1T-PtS2: calculated and measured properties

Volume
- calculated, r²SCAN+D3(BJ)-ATM+SOC: 19.02 Å³/atom
- calculated, r²SCANh: 20.63 Å³/atom
- calculated, vdW-DF-cx: 17.5 Å³/atom
- calculated, PBEsol: 17.56 Å³/atom
- calculated, revPBE+D3: 16.39 Å³/atom
- calculated, SCAN: 19.95 Å³/atom
- calculated, LDA: 16.51 Å³/atom
- calculated, vdW-DF3-opt2: 18.01 Å³/atom
- calculated, HSEsol: 19.75 Å³/atom
- calculated, MACE-MPA-0+D3(BJ) (machine-learned potential): 18.27 Å³/atom
- calculated, r2SCAN: 20.4 Å³/atom
- calculated, r²SCAN+D3(BJ): 18.53 Å³/atom
- calculated, SCAN+rVV10: 18.89 Å³/atom
- calculated, HSE06+D3: 18.46 Å³/atom
- measured: 18.26 Å³/atom (diffraction)

Heat capacity at 300 K
- calculated, r²SCAN+rVV10: 65.7 J/(K mol PtS2)
- measured: 65.8 J/(mol K) (heat capacity, 298 K)
- measured: 65.9 J/(mol K) (heat capacity, 298.15 K)
- measured: 15.75 cal/(mol K) (heat capacity, 298 K)

Density
- calculated, r2SCAN: 7.03 g/cm³
- calculated, optB86b-vdW: 7.86 g/cm³
- calculated, r²SCANh: 6.94 g/cm³
- calculated, r²SCAN+D4: 7.58 g/cm³
- calculated, rVV10: 7.511 g/cm³
- calculated, rev-vdW-DF2: 7.86 g/cm³
- calculated, r²SCAN+rVV10: 7.68 g/cm³
- calculated, HSE06+D3: 7.77 g/cm³
- calculated, r²SCAN+D3(BJ): 7.743 g/cm³
- calculated, optB88-vdW: 7.56 g/cm³
- measured: 7.66 g/cm³ (hexagonal, powder)
- measured: 7.85 g/cm³ (hexagonal, 298 K)
- measured: 7.83 g/cm³
- measured: 7.7 g/cm³ (CdI2 type, single crystal, slightly Pt-deficient, hydrostatic weighing)